First-principles data

1. MnVSiO4 (Pnma, orthorhombic): r2SCAN+U largest site-resolved magnetic moment 4.25 Bohr magnetons, saturation magnetization 0.29 T, energy gain of the FM state over the most stable alternative spin configuration -39 meV per magnetic atom
2. NaAg16Hg6RuSi8O32 (C2, monoclinic): r2SCANh (remark: the magnetic order is undecided) largest site-resolved magnetic moment 1.77 Bohr magnetons, saturation magnetization 0.04 T
3. TcSb2 (technetium antimonide) (Pnnm, orthorhombic): r2SCAN largest site-resolved magnetic moment 0.79 Bohr magnetons, saturation magnetization 0.17 T, spin polarization ratio at the Fermi energy (absolute value) 65 %, energy gain of the FM state over the most stable alternative spin configuration 43 meV per magnetic atom
4. Mn-Pd compound MnPd3 (P63/mmc, hexagonal): revTPSS largest site-resolved magnetic moment 3.90 Bohr magnetons, saturation magnetization 0.00 T, spin polarization ratio at the Fermi energy (absolute value) 0.00 %, energy gain of the FM state over the most stable alternative spin configuration -9 meV per magnetic atom; vs lab value: MnPd3 (tetragonal, I4/mmm): ordered moment 4.1 μB (for Mn, 77 K)
5. V2SiO4 (Fd-3m): r2SCAN+U largest site-resolved magnetic moment 2.14 Bohr magnetons, saturation magnetization 0.00 T, energy gain of the FM state over the most stable alternative spin configuration -349.8 meV per magnetic atom
6. GdMnSc30Te16S32 (Pmm2): r2SCAN+rVV10 (remark: the magnetic order is undecided) largest site-resolved magnetic moment 6.97 Bohr magnetons, saturation magnetization 0.06 T, energy gain of the FM state over the most stable alternative spin configuration -1 meV per magnetic atom
7. Nb-Mo-Ga compound NbMoGa8 (Pm-3m, cubic): r2SCAN largest site-resolved magnetic moment 0.32 Bohr magnetons, saturation magnetization 0.04 T, spin polarization ratio at the Fermi energy (absolute value) 21 %, energy gain of the FM state over the most stable alternative spin configuration 14 meV per magnetic atom
8. Ir-Fe-Sn compound Ir2FeSn (I4/mmm, tetragonal): r2SCAN largest site-resolved magnetic moment 3.40 Bohr magnetons, saturation magnetization 0.79 T, spin polarization ratio at the Fermi energy (absolute value) 2 %, energy gain of the FM state over the most stable alternative spin configuration 85 meV per magnetic atom
9. Ba-V-Ag compound Ba3V4Ag3 (P-1, triclinic): r2SCAN largest site-resolved magnetic moment 1.03 Bohr magnetons, saturation magnetization 0.00 T, spin polarization ratio at the Fermi energy (absolute value) 0.00 %
10. Na2OsF7 (sodium osmium fluoride) (Pnma, orthorhombic): r2SCAN (remark: the magnetic order is undecided) largest site-resolved magnetic moment 1.41 Bohr magnetons, saturation magnetization 0.00 T, energy gain of the FM state over the most stable alternative spin configuration -1 meV per magnetic atom
11. V-Pd compound VPd2 (Cmcm, orthorhombic): r2SCAN largest site-resolved magnetic moment 1.60 Bohr magnetons, saturation magnetization 0.00 T, spin polarization ratio at the Fermi energy (absolute value) 0.00 %, energy gain of the FM state over the most stable alternative spin configuration -124 meV per magnetic atom
12. MnFeB2 (manganese iron boride) (Amm2, orthorhombic): r2SCAN largest site-resolved magnetic moment 2.48 Bohr magnetons, saturation magnetization 1.55 T, spin polarization ratio at the Fermi energy (absolute value) 18 %, energy gain of the FM state over the most stable alternative spin configuration 44 meV per magnetic atom; vs lab value: MnFeB2 (alloy, Pnma): saturation moment per atom 0.6816 μB (magnetometry)